Computed values

Formula & Space group & Case & Theory & Remark & Formation enthalpy [eV/atom] & expt. \\
\hline
Tl$_5$Cl$_2$Br$_3$ & C2/m, no. 12 & - & rVV10 & doubtful: it includes the strain energy of another functional's geometry & -1.09 & - \\
TaMn2P2 & I4/mmm & - & optB88-vdW & doubtful: it includes the strain energy of another functional's geometry & -0.39 & - \\
Sr$_6$Pd$_2$PtN & P2$_1$/c, no. 14 & - & r2SCAN & - & -0.57 & - \\
LiCuSi2B12 & P-1 & - & r2SCAN & - & -0.10 & - \\
CuCrO2 & R-3m & - & r²SCAN+D4 & - & -1.80 & formation enthalpy = -670.8 kJ/mol, or -1.738 eV/atom (delafossite 3R, powder, 298 K, third-law analysis of literature emf data with measured heat capacity) \\
cubic antiperovskite Sr3SiO & Pm-3m & - & r²SCAN+rVV10 & - & -1.52 & - \\
Ti2TaMoRh2 & P4mm & - & HSE06 & - & -0.47 & - \\
ZrSn$_2$S$_5$Se & Cm, no. 8 & - & SCAN+rVV10 & - & -0.87 & - \\
skutterudite cobalt triarsenide & - & - & rev-vdW-DF2 & - & -0.30 & - \\
Pt$_2$NiPdS$_8$ & P-1, no. 2 & - & HSE06 & doubtful: it includes the strain energy of another functional's geometry & -0.31 & - \\
Ba$_4$Fe$_2$S$_4$I$_5$ & I4/m, no. 87 & - & r2SCAN & - & -1.77 & - \\
Ag0.375Cu0.625InSe2 & I-42d & random alloy & r²SCAN+rVV10 & - & -0.52 & - \\
PbLaBiZrO$_6$ & R3, no. 146 & - & r2SCAN & - & -2.60 & - \\
NaYCdF$_6$ & P3, no. 143 & - & r2SCAN & - & -3.50 & - \\
NiCu3 & I4/mmm & - & LDA & doubtful: it includes the strain energy of another functional's geometry & 0.02 & - \\
Nb$_2$TiTaC$_4$ & P3m1, no. 156 & - & r2SCAN & - & -0.31 & - \\
Ca2MgAg4Zn3 & P-4m2 & - & r2SCAN & - & -0.20 & - \\
LaMg3 & P63/mmc & - & PBEsol & - & -0.08 & LaMg3 (Fm-3m): formation enthalpy = -12.9 kcal/mol (298 K) \\
Sn$_x$Y$_{1-x}$Te (x = 0.233) & Fm-3m, no. 225 & substitutionally disordered alloy & r²SCAN+rVV10 & The cell didn't keep the structure that is given, since its atoms moved up to 1.5 Å from their sites, so its values are those of a distorted form & -1.27 & - \\
SrHf(PO$_4$)$_2$ & P-3, no. 147 & - & r2SCAN & - & -3.06 & - \\
RbAu$_4$Sb$_{12}$ & Im-3, no. 204 & - & r²SCAN+rVV10 & - & -0.07 & - \\
SrPdAs & P6$_3$/mmc, no. 194 & - & HSE06 & - & -1.10 & - \\
orthorhombic calcium zirconate & - & - & r2SCAN & - & -3.60 & formation enthalpy = -1766.9 kJ/mol (298 K) \\
Sr3Cu2Zn2Sb4 & P-3m1 & - & HSE06 & doubtful: it includes the strain energy of another functional's geometry & -0.73 & - \\